As measured, NiTe (P63/mmc) has a volume of 18.15 Å³/atom (diffraction).
Task: estimate the r²SCAN result for NiTe (Cmcm).
Answer: cell volume per atom 19.5 Å³ per atom

Task: estimate the HSE06+D3 result for rhombohedral rubidium hexachlorozirconate (R-3, rhombohedral) (remark: without LO-TO splitting).
Answer: highest phonon wavenumber at q = 0 (without LO–TO splitting) 330 1/cm

Task: estimate the r²SCAN result for monoclinic Ag2 Cd1 S2 Se2 Si1(001) surface (C2, monoclinic) (terminated by a half layer of Cd over Se, from the bulk band edges).
Answer: surface ionisation energy 5.54 eV

Q: What does HSE06 + SOC give for electrons in Hg5Te4Se (R3m)?
A: The Seebeck coefficient α for a doping density of 1e+18/cm³ at 900 K is -48 μV/K, the Seebeck coefficient α for a doping density of 1e+19/cm³ at 900 K is -75 μV/K and the Seebeck coefficient α for a doping density of 1e+20/cm³ at 900 K is -63 μV/K.